[SevenNet-l3i5 (machine-learned potential)] CuCsC2 (P4/mmm, #123) (remark: without LO-TO splitting): ω_max(Γ) = 1956 cm^-1; vs measured: CuCsC2 (P42/mmc): highest zone-centre phonon = 1945 cm⁻¹ (powder, Raman)
[r2SCAN meta-GGA] MgP2 (P43212) (remark: signs depend on the cell's orientation): ionic contribution to the electro-optic coefficient r41 = 0.06 pm/V
[r2SCAN meta-GGA] Ag2MgSiTe4 (I-4): optical dielectric constant calculated with r2SCAN = 7.94
[r2SCAN meta-GGA] PdNi5Co2 (Immm, #71): heat of formation = 0.08 eV atom⁻¹
[r2SCAN+U] V3Zn2O8 (C2/m, #12): B_0 = 159 GPa
[HSE06 hybrid DFT] TiZrPb2O6 (R3m, #160), Ta_Pb center, site at 0 0 0, multiplicity 3, Wyckoff letter a (remark: further charges may be stable): zero-phonon line energy E_ZPL for capture of a hole by the defect with charge +2 = 2.98 eV, reorganisation energy λ for hole capture by a centre of charge +2 = 0.97 eV, mean energy of the phonons coupled to hole capture by a centre of charge +2 = 75 meV, classical barrier ΔE_b for non-radiative hole capture in the +2 charge state = 1.05 eV, peak emission energy E_em for hole capture at charge +2 (if radiative) = 2.01 eV, luminescence band width at 300 K for capture of a hole by the defect with charge +2 = 0.67 eV
[SOGGA11] Zn5S3TeSe (P1, #1): directionally averaged hole effective mass (harmonic mean) = 0.365 m₀
[r2SCAN+rVV10] C40H24S2 (P-1, #2): Pugh's ratio B/G = 2.71, longitudinal sound velocity = 3.55 km/s, speed of sound (transverse waves) = 1.77 km/s, Debye velocity = 1.98 km/s, Debye temperature = 274 K, minimum lattice thermal conductivity = 0.85 W m⁻¹ K⁻¹
[BEEF-vdW] Mg3Au4Cr (I4/mmm, #139) (remark: not the ground state): total magnetic moment per atom = 0.53 μB/atom
[HSE06 with spin–orbit coupling] Ga4HgP4Se (R3m, #160), holes: thermopower at 600 K for a doping level of 1e+18 cm⁻³ = 524 μV K⁻¹, thermopower at 600 K for a doping level of 1e+19 cm⁻³ = 328 μV K⁻¹, thermopower at 600 K for a doping level of 1e+20 cm⁻³ = 152 μV K⁻¹, thermopower at 600 K for a doping level of 1e+21 cm⁻³ = 62 μV K⁻¹
[r2SCAN with spin–orbit coupling] SnTiSr2O6 (C2/m, #12), electrons: thermopower at 600 K for a doping level of 1e+18 cm⁻³ = -833 μV K⁻¹, thermopower at 600 K for a doping level of 1e+19 cm⁻³ = -635 μV K⁻¹, thermopower at 600 K for a doping level of 1e+20 cm⁻³ = -440 μV K⁻¹, thermopower at 600 K for a doping level of 1e+21 cm⁻³ = -259 μV K⁻¹
[r2SCAN meta-GGA] KReF8 (P4/nmm): K root mean square displacement (1D RMSD) at 298 K = 0.181 Å, Re root mean square displacement (1D RMSD) at 298 K = 0.125 Å, F root mean square displacement (1D RMSD) at 298 K = 0.188 Å